Computed values

cubic intermetallic IrSn$_2$ (Fm$\bar{3}$m) by r2SCAN => enthalpy of formation -0.30 eV/atom
Au2In3Sn (R3m) by r2SCAN => enthalpy of formation -0.25 eV/atom
triclinic C$_7$H$_{10}$CuO$_{10}$ (P$\bar{1}$) by r2SCAN+rVV10 => enthalpy of formation -0.81 eV/atom
cubic tungsten cobalt boride W$_2$Co$_{21}$B$_6$ (Fm$\bar{3}$m) by r2SCAN => enthalpy of formation -0.13 eV/atom
Ba2AgN (Cmcm) by r2SCAN+rVV10 => enthalpy of formation -0.48 eV/atom
tetragonal intermetallic HfZrPd$_2$ (P4/mmm) by r2SCAN => enthalpy of formation -0.58 eV/atom
C14H12CdN8S2 (C2/c) by r2SCAN+rVV10 => enthalpy of formation 0.01 eV/atom
CsBaPSe4 (P21/m) by r2SCAN+rVV10 => enthalpy of formation -1.26 eV/atom
triclinic titanium tungsten oxide TiWO$_5$ (P$\bar{1}$) by HSE06 => enthalpy of formation -2.54 eV/atom
orthorhombic intermetallic NbNi (Pmma) by r2SCAN => enthalpy of formation -0.13 eV/atom; vs experimental value: Nb6.5Ni6.5 (alloy, R-3m): formation enthalpy -293.8 kJ/mol (calorimetry)
tetragonal potassium sodium indium fluoride K$_2$NaInF$_6$ (I4/m) by PBEsol => enthalpy of formation -2.74 eV/atom
monoclinic sodium antimonide NaSb (P2$_1$/c) by r2SCAN, corrected for spin-orbit coupling => enthalpy of formation -0.46 eV/atom; vs experimental value: formation enthalpy -66.2 kJ/mol, or -0.343 eV/atom
orthorhombic intermetallic Au$_4$CuGa (Cmmm) by PBEsol => enthalpy of formation -0.10 eV/atom
orthorhombic cesium thulium zinc telluride CsTmZnTe$_3$ (Cmcm) by HSE06, corrected for spin-orbit coupling => enthalpy of formation -1.26 eV/atom
Ba2ScSe4 (I4/mmm) by r2SCAN => enthalpy of formation -1.98 eV/atom
orthorhombic intermetallic MgZr$_3$ (Pmmn) by SCAN (remark: doubtful: it includes the strain energy of another functional's geometry) => enthalpy of formation 0.03 eV/atom